Simulation summary

| Crystal | Symmetry | System | Functional | Remark | Result | expt. |
|---|---|---|---|---|---|---|
| SrPd4Au2 | I4/mmm | - | DFT (r2SCAN) | - | first-neighbor distance r(Au–Au) 2.71 Å; first-neighbor distance r(Pd–Pd) 2.73 Å; shortest Sr–Pd distance 2.94 Å | - |
| wurtzite indium monoantimonide | P63mc | -3% equibiaxial strain in (0001) | DFT (PBEsol) | - | volume 33.2 Å3/atom | unstrained InSb (F-43m): volume = 33.98 Å³/atom (diffraction) |
| Rh5PdZn6 | Cmmm | - | DFT (r2SCAN) | - | bulk resistivity times mean free path along the axis where the product is largest 10.3 ×10⁻¹⁶ Ω m² | - |
| Ga0.75In0.25P/Al0.8125Ga0.1875As0.125P0.875, pseudomorphic on GaP(110) | - | - | HSE06 + spin-orbit coupling | - | conduction band offset ΔEc (positive if lower in Ga0.75In0.25P) -0.261 eV; valence band offset ΔEv (positive if lower in Al0.8125Ga0.1875As0.125P0.875) 0.514 eV; calculated band gap Eg of Ga0.75In0.25P 1.80 eV; calculated band gap Eg of Al0.8125Ga0.1875As0.125P0.875 2.05 eV | - |
| KLiO | Cmce | start: r²SCAN | GW (G₀W₀@r2SCAN) | - | calculated Eg 5.20 eV | - |
| Ag2Rh5 | I4/mmm | +3% uniaxial deformation along [001] | DFT (r2SCAN) | - | mean strain normal to the load axis -0.829 % | - |
| YPdTl | P-62m | - | DFT (r2SCAN) | - | ΔHf -0.73 eV per atom | - |
| β-Gd2B4O9 | - | (10-1) surface plane, top layer BO, then O, from the bulk band edges | DFT (r2SCAN) | - | VBM depth below vacuum 7.51 eV | - |
| CuIrO4 | Cmmm | - | DFT (r2SCAN) | - | shear modulus G 86.2 GPa; Young's modulus 227 GPa; lateral contraction ratio ν 0.32; density ρ 8.66 g/cm^3; bulk modulus −V(∂P/∂V) 206 GPa; universal anisotropy index A^U 1.5 | - |
| TlAgPuTe3 | Cmcm | - | r2SCAN+rVV10 | - | ΔHf -0.72 eV per atom | - |
| Ca3SiO(110) with a Zr(10-11) overlayer | - | - | r2SCAN+rVV10 | this method failed a lab check: work of separation | separation work 1.66 J m⁻² | - |
| Gd2S3-type yttrium(III) oxide | - | - | DFT (r2SCAN) | - | single-axis rms displacement u_rms (Y, 298 K) 0.066 Å; single-axis rms displacement u_rms (O, 298 K) 0.081 Å | - |
| hexagonal BaVSe3 | P63/mmc | - | r2SCAN + spin-orbit coupling | - | MAE per unit volume -0.66 MJ/m³; magneto-crystalline anisotropy energy E_MCA -0.53 meV per magnetic atom; spin magnetization μ₀M 0.09 T | - |
| Pd8Ge2As | C2/m | - | DFT (r2SCAN) | - | bulk modulus B0 161 GPa | - |
| InCrTe4 | C2/m | - | r2SCAN+rVV10 | - | electronic density of states at the Fermi level N(EF) 0.54 per eV per atom | - |
| Ti12Zn3Ga | P4/mmm | - | DFT (r2SCAN) | - | net magnetization 0.00 μ_B/atom | - |
| AcOAt | P4/nmm | - | r2SCAN+rVV10 | - | main component Vzz of the EFG tensor at Ac 25.7 ×10²¹ V/m²; ηQ(Ac) 0.00; main component Vzz of the EFG tensor at O 0.30 ×10²¹ V/m²; ηQ(O) 0.00; O quadrupolar coupling magnitude 0.186 MHz; highest zero-field quadrupole resonance frequency of the O nuclei 0.056 MHz | - |
| BaMn2FeSi2O9 | C2 | - | r2SCAN+U | - | effective mass of electrons along the crystallographic c axis 2.8 mₑ; me*[010] 3.2 mₑ | - |
| YZr2B6 | P6/mmm | spin-orbit: if heavy | phonons alone in r2SCAN, at 300 K | - | phonon-limited electrical resistivity at room temperature (r2SCAN, including any spin-orbit correction) 7.97 μΩ·cm; electron mean free path λ at room temperature (r2SCAN, with any SOC correction) 20.4 nm | - |
| MgZr2C | P63/mmc | (0001) surface plane, top layer Zr, then C and, on the other side, top layer Mg, then Zr | DFT (r2SCAN) | - | γ_avg 1.05 J m⁻²; average isotropic surface stress (positive = tensile) 0.7 N/m | - |
| K2TeOF4 | Cmcm | - | DFT (r2SCAN) | - | electron DOS effective mass 2.7 mₑ; effective DOS Nc (T = 300 K) 1.1e+20 cm^-3; energy separation between the two lowest conduction bands 0.33 eV; effective hole mass 18 mₑ; effective hole mass for density of states calculations 25 mₑ; effective density of states in the valence band at room temperature 3e+21 cm^-3 | - |
| calcium carbodiimide | R-3m | - | DFT (r2SCAN) | - | αe 2.21; stabilisation energy of the electron polaron 136 meV; effective mass of the electron polaron 0.95 mₑ; Fröhlich polaron coupling constant for holes 3.03; polaron binding energy for holes 183 meV; h⁺ polaron eff. mass 2.1 mₑ | - |
| Ba2NpTiO6 | Fm-3m | - | DFT (r2SCAN) | - | energy above the convex hull 13 meV per atom; atomization energy per atom 6.42 eV per atom; density ρ 7.34 g/cm^3; E_form (SOC) -3.411 eV per atom | - |
| MgMn2WO6 | P21/c | - | r2SCAN+U | - | C11 259 GPa; C12 115 GPa; C13 100 GPa; C22 314 GPa; C23 107 GPa; C33 241 GPa | - |